| formula | symmetry | case | functional | remark | result | measured |
|---|---|---|---|---|---|---|
| ordered Mg0.5Zn0.5O | P-6m2 | +2% uniaxial strain along [1-100], other dimensions held | rigid-ion Morse (force field) | - | E(ε) − E(0) 2.522 meV per atom; σ (uniaxial, tension positive) 3.612 GPa | - |
| LiPd2CuH | P4/mmm | - | PBEsol | - | ρ(300 K) 8 μΩ·cm | - |
| potassium tetracyanopalladate(II) (K2Pd(CN)4) | P-1 | - | HSE06 | without LO-TO splitting | highest-frequency Γ mode without LO–TO splitting 2263 cm^-1 | - |
| Hf6Pt2O | I4/mmm | - | r2SCAN | - | cell volume per atom 18 Å^3/atom | - |
| ilmenite-type cadmium titanate | - | - | vdW-DF-cx | - | net spin moment 0.0 μ_B/atom | - |
| aluminum antimonide (AlSb) | F-43m | - | GW (G0W0@PBE) | - | theoretical lowest direct band-gap energy E_dir 2.284 eV | smallest direct gap 2.15 eV |
| w-boron nitride | P6_3mc | -1.2% biaxial strain in the (10-10) plane | r2SCAN | - | cell volume per atom 6 Å^3/atom | unstrained BN (F-43m): volume 5.91 Å³/atom (diffraction) |
| lead tellurite (PbTeO3) | R3c | - | DD-r2SCANH with spin-orbit coupling | - | theoretical VBM–CBM gap 2.9 eV | - |